Simulation summary

1. CsSH [Pnna]: HSE06 hybrid DFT calculated least direct gap 4.58 eV, calculated band gap with spin-orbit coupling 4.58 eV, density 3.40 g/cm³, energy above competing phases 9 meV/atom
2. RbBe$_{2}$(BO$_{3}$)F$_{2}$ (rubidium beryllium borate fluoride) [R32, no. 155]: HSE06 hybrid DFT calculated least direct gap 7.95 eV, calculated band gap with spin-orbit coupling 7.93 eV; vs experiment: optical gap 8.18 eV (UV absorption edge), optical gap 7.75 eV (UV absorption edge)
3. praseodymium yttrium sulfide PrY$_{3}$S$_{6}$ [P2$_{1}$/m, no. 11]: HSE06 hybrid DFT (remark: 4f levels left out) calculated least direct gap 1.85 eV
4. rubidium potassium gallium bromide Rb$_{2}$KGaBr$_{4}$ [P2/m, no. 10]: HSE06 hybrid DFT calculated least direct gap 4.32 eV, calculated band gap with spin-orbit coupling 4.16 eV
5. C$_{12}$H$_{12}$CdCl$_{2}$N$_{2}$ [C2/c, no. 15]: HSE06 hybrid DFT calculated least direct gap 3.69 eV, calculated band gap with spin-orbit coupling 3.69 eV
6. P$_{2}$Cl$_{4}$ (tetrachlorodiphosphine) [P-1, no. 2]: HSE06 hybrid DFT calculated least direct gap 3.50 eV
7. Ba4PbSe5 [I4]: HSE06 hybrid DFT calculated least direct gap 3.11 eV, calculated band gap with spin-orbit coupling 2.71 eV, calculated least direct gap with spin-orbit coupling 2.72 eV
8. Sn$_{2}$SiSe$_{4}$ [Cm, no. 8]: HSE06 hybrid DFT calculated least direct gap 1.08 eV, calculated band gap with spin-orbit coupling 0.71 eV, calculated least direct gap with spin-orbit coupling 1.05 eV
9. magnesium gallium aluminum sulfide MgGaAlS$_{4}$ [Imma, no. 74]: HSE06 hybrid DFT calculated least direct gap 1.89 eV, calculated band gap with spin-orbit coupling 1.89 eV
10. calcium zinc arsenide CaZn$_{2}$As$_{2}$ [P-3m1, no. 164]: HSE06 hybrid DFT calculated least direct gap 1.29 eV, calculated band gap with spin-orbit coupling 1.20 eV
11. RbTlCdS3 [Cc]: HSE06 hybrid DFT calculated least direct gap 2.14 eV
12. Ba-Mg-Sn compound Ba$_{3}$MgSn$_{2}$ [Ibam, no. 72]: r2SCAN meta-GGA calculated least direct gap 0.40 eV, calculated band gap with spin-orbit coupling 0.39 eV
13. lead iridium telluride Pb$_{3}$Ir$_{2}$Te$_{3}$ [R-3, no. 148]: HSE06 hybrid DFT calculated least direct gap 0.52 eV, calculated band gap with spin-orbit coupling 0.56 eV
14. (AsCl3)3(Cl2) [Cm]: HSE06 hybrid DFT calculated least direct gap 3.86 eV, calculated band gap with spin-orbit coupling 3.83 eV
15. CsLaMgSe₃ [No. 63]: r2SCAN+rVV10 calculated least direct gap 3.01 eV
16. francium nickel indium fluoride FrNiInF$_{6}$ [Imma, no. 74]: HSE06 hybrid DFT calculated least direct gap 4.73 eV, calculated band gap with spin-orbit coupling 4.69 eV
17. Cd₂InLi₄S₈V [P2, No. 3]: HSE06 hybrid DFT calculated least direct gap 2.16 eV
18. ZrI2 [P63/mmc]: HSEsol calculated least direct gap 1.63 eV, density 6.30 g/cm³, energy above competing phases 6 meV/atom; vs experiment: ZrI2 (α (β-MoTe2 type), P21/m): band gap 0.1 eV (approximate, electrical)
19. RbAg$_{2}$SbS$_{4}$ [I-42m, no. 121]: HSE06 hybrid DFT calculated least direct gap 2.19 eV, calculated band gap with spin-orbit coupling 1.36 eV, calculated least direct gap with spin-orbit coupling 2.19 eV
20. RbK₂In₃F₁₂ [No. 166]: HSE06 hybrid DFT calculated least direct gap 6.72 eV, calculated band gap with spin-orbit coupling 6.72 eV
21. IrTeI [P21/m]: HSE06 hybrid DFT calculated least direct gap 1.54 eV, calculated band gap with spin-orbit coupling 1.27 eV, calculated least direct gap with spin-orbit coupling 1.42 eV
22. lithium manganese iron oxide Li$_{3}$MnFeO$_{6}$ [C2, no. 5]: HSE06 hybrid DFT calculated least direct gap 2.94 eV
23. MgNiPuO6 [C2/c]: HSE06 hybrid DFT calculated least direct gap 2.40 eV
24. Mo(S$_{2}$O$_{5}$)(SO$_{4}$) [Cc, no. 9]: r2SCAN+U calculated least direct gap 1.69 eV
25. Cu2ZnSiSe2S2 [Pc]: HSE06 hybrid DFT calculated least direct gap 2.46 eV, density 4.62 g/cm³, energy above competing phases 13 meV/atom
26. potassium arsenide KAs [P2$_{1}$2$_{1}$2$_{1}$, no. 19]: HSE06 hybrid DFT calculated least direct gap 1.33 eV
27. Ge9Se16F4 [I-4]: HSE06 hybrid DFT calculated least direct gap 2.82 eV
28. BiNbO4 [Pnna]: HSE06 hybrid DFT calculated least direct gap 4.53 eV, calculated band gap with spin-orbit coupling 4.17 eV, density 7.24 g/cm³, energy above competing phases -37 meV/atom; vs experiment: optical gap 3.08 eV (at an unstated temperature, by diffuse reflectance, on a polycrystal); BiNbO4 (phase not stated): density 7.297 g/cm³ (from XRD lattice parameters); BiNbO4 (P-1): optical gap 3.36 eV (at an unstated temperature, by diffuse reflectance, on a polycrystal)
29. Na2NpPuN4 [P2/m]: HSE06 hybrid DFT calculated least direct gap 1.39 eV
30. AgTi(SO$_{4}$)$_{2}$ [C2/m, no. 12]: HSE06 hybrid DFT calculated least direct gap 3.21 eV
31. lithium gallium aluminum selenide Li$_{2}$GaAlSe$_{4}$ [I-4, no. 82]: HSE06 hybrid DFT calculated least direct gap 3.59 eV, calculated band gap with spin-orbit coupling 3.51 eV
32. Cs₂DyAg₃Te₄ [No. 62]: HSE06 hybrid DFT (remark: 4f levels left out) calculated least direct gap 1.53 eV